First-principles data

formula	space group	functional	incompressibility [GPa]	expt.
Mn₅Ir	C2/m, No. 12	DFT-r2SCAN	105	-
ScZr₂Ni	P4mm, No. 99	DFT-r2SCAN	88	-
Ni₅GeO₄(BO₃)₂	Pmc2₁, No. 26	r2SCAN+U	185	-
ZnAl₄ON₄	Cmc2₁, No. 36	DFT-r2SCAN	198	-
VHf₂Se₆	P3̄1m, No. 162	rVV10	38	-
Bi₂S₃ (bismuth sulfide)	R3̄m, No. 166	r2SCAN+rVV10	35	Bi2S3 (Pnma): bulk modulus = 36.6 GPa (pressure-volume equation of state)
RbAlTe₂	I4/mcm, No. 140	r2SCAN+rVV10	23	-
Ca₃Ga₃Al	Imm2, No. 44	DFT-r2SCAN	36	-
Hf₂Pd₂Al	P4/mbm, No. 127	DFT-r2SCAN	154	-
KCaCrO₄F	P2₁/c, No. 14	DFT-r2SCAN	38	-
Ta₄Nb₂C₃	P3m1, No. 156	DFT-PBEsol	260	-
Pd3Cu	P63/mmc	DFT (LDA)	217	-